Task: estimate the r2SCAN meta-GGA result for TaPt (space group Pmma, orthorhombic).
Answer: bulk elastic modulus 263 GPa

Task: estimate the DFT (PBEsol) result for Nb2WSi6 (space group C222, orthorhombic).
Answer: bulk elastic modulus 202 GPa

Task: estimate the r²SCAN+U result for Bi2CoRhO6 (space group P21/c, monoclinic).
Answer: bulk elastic modulus 117 GPa

Q: What does r2SCAN meta-GGA give for Zn5SeS4 (space group I-4, tetragonal)?
A: The bulk elastic modulus is 76 GPa.

Task: estimate the r2SCAN meta-GGA result for Hf2TaNbC4 (space group P2/m).
Answer: bulk elastic modulus 287 GPa

Q: What does r²SCAN+U give for Co2O3 (cobalt sesquioxide) (space group Pbcn, orthorhombic)?
A: The bulk elastic modulus is 280 GPa.

Q: What does r2SCAN meta-GGA give for Na4AuTl (space group Fmmm, orthorhombic)?
A: The bulk elastic modulus is 21 GPa.

Task: estimate the PET-OMat-S (machine-learned potential) result for LaSc2S3 (space group P-3m1, trigonal).
Answer: bulk elastic modulus 89 GPa

Q: What does r²SCAN+rVV10 give for hexagonal GST-225 (space group P-3m1, trigonal)?
A: The bulk elastic modulus is 37 GPa.
In experiments on it, the bulk modulus is 44 GPa (trigonal, Birch-Murnaghan fit).

Q: What does r2SCAN meta-GGA give for Sr3VO6 (space group Cmc21)?
A: The bulk elastic modulus is 63 GPa.

Task: estimate the r2SCAN meta-GGA result for Rb2Al2Sb2O7 (space group P-3m1).
Answer: bulk elastic modulus 51 GPa

Task: estimate the r²SCAN+U result for VO (space group Pmmn).
Answer: bulk elastic modulus 180 GPa

Q: What does DFT (PBEsol) give for RbCoSe2 (space group I-4m2, tetragonal)?
A: The bulk elastic modulus is 39 GPa.

Q: What does r2SCAN meta-GGA give for Y2CuO4 (space group I4/mmm, tetragonal)?
A: The bulk elastic modulus is 161 GPa.

Task: estimate the PET-OMat, Reuss's bound at 300 K, on a structure that the potential relaxed and DFT didn't result for rock-salt lead(II) selenide (space group Fm-3m, cubic).
Answer: bulk elastic modulus 43 GPa
As measured, it has a bulk modulus of 54.1 GPa.

Q: What does r2SCAN meta-GGA give for Ca3SbBO3 (space group P63/mmc)?
A: The bulk elastic modulus is 67 GPa.